DFT results

## cubic HfPdPtIn in No. 216
r²SCAN results
bare conduction-electron plasma energy Ep: 4.92 eV
first (lowest) plasmon energy: 13.01 eV
plasmonic quality factor −ε1/ε2 at 633 nm: 0.38
absorptance averaged over the solar spectrum in the opaque limit: 43 %
T_vis of a 10 nm film: 48 %
mean imaginary part of the interband dielectric function from 800 to 2500 nm: 35

## cubic Ti2MoRu in No. 225
vdW-DF3-opt1 results
computed band gap: 0.00 eV

## tetragonal Nb2WGa2 in No. 127
r²SCAN results
4d orbital population per Nb atom (occupied states): 4.3
EF-referenced center of mass of the occupied Nb 4d partial DOS: -2.58 eV
5d orbital population per W atom (occupied states): 4.9
EF-referenced center of mass of the occupied W 5d partial DOS: -2.32 eV
4s orbital population per Ga atom (occupied states): 1.0
EF-referenced center of mass of the occupied Ga 4s partial DOS: -7.73 eV

## Ba3Ca3Bi2SbH3 in R32, at 4 GPa
HSE06 results
frequency of the lowest Γ-point optical mode (negative values denote imaginary frequencies): 44.99 cm^-1

## triclinic BaBO3 in No. 1
r2SCAN+D3(BJ) results
mean clamped-ion dielectric constant: 2.791
directionally averaged long-wavelength refractive index: 1.671

## trigonal NaPbScF6 in No. 163
r²SCAN results
energy above hull (E_hull): 24 meV/atom
cohesive energy: 4.87 eV atom⁻¹
ρ: 4.56 g/cm3
SOC-corrected formation energy: -3.362 eV atom⁻¹

## orthorhombic La4Co3Cu in No. 25
r²SCAN results
minimum Co–Co interatomic distance: 2.34 Å
distance between the nearest cobalt and copper atoms: 2.38 Å
distance between the nearest lanthanum and cobalt atoms: 2.41 Å

## CaCdO2 in P4/mmm
LDA results
computed band gap: 0.49 eV
measured: Cd0.5Ca0.5O (alloy, Fm-3m): optical gap 2.83 eV

## rhombohedral GeSb2Te4 (GST124) in No. 160, tellurium vacancy (V_Te), Wyck. 3a, frac. coords. 0 0 0.11, most defect-favoring growth limit
r2SCAN+rVV10 with HSE06 band edges results
remark: further charges may be stable
defect formation energy ΔHD,q (q = +2, EF = EV): 1.32 eV
defect formation energy ΔHD,q (q = 0, EF = EV): 1.09 eV

## monoclinic Pt3CdAg in No. 10
vdW-DF3-opt2 results
heat of formation: -0.12 eV atom⁻¹

## TiRhCu2 in I4/mmm
PBEsol results
remark: doubtful: differences from other cells or methods may come from unequal k-meshes, smearings or other settings
frequency of the lowest Γ-point optical mode (negative values denote imaginary frequencies): 164.5 cm^-1

## tetragonal Cd4SSe2Te in No. 115
HSE06 results
unit-cell parameter a: 4.385 Å
cell parameter along the c axis: 12.29 Å
ρ: 5.392 g/cm3
average nearest-neighbor distance: 2.652 Å
shortest Se–neighbor distance in the first coordination shell: 2.664 Å
maximum first-shell Se–neighbour separation r_max: 2.669 Å

## monoclinic Ca3Pt4Al7 in No. 12
r²SCAN results
450 nm reflectance: 61 %
550 nm reflectance: 62 %
633 nm reflectance: 66 %
650 nm reflectance: 67 %

## TiTe5 in Cmcm
rev-vdW-DF2 results
volume per atom: 31.5 Å^3/atom

## monoclinic MgCd3TeS2Se in No. 6
r²SCAN results
volume per atom: 27.9 Å^3/atom

## monoclinic Na2Si3O7·H2O in No. 14
r²SCAN results
B/G: 1.44
longitudinal elastic wave velocity (vl): 5.89 km/s
shear wave velocity: 3.53 km/s
mean sound speed: 3.91 km/s
Debye characteristic temperature: 504 K
amorphous limit of the lattice thermal conductivity: 1.4 W/(m·K)